alpha-ThSiO₄ | DFT-HSE06 | volume 13.4 Å³/atom [measured: volume 13.45 Å³/atom (diffraction)]
Zr₂SnS₅Te [P1] | rVV10 | volume 25.6 Å³/atom
PbHg₆Te₇ [R3m] | PET-OMat-S (machine-learned potential) | volume 38.5 Å³/atom
MgZnCdSe2Te [Cm] | DFT-PBEsol | volume 27.5 Å³/atom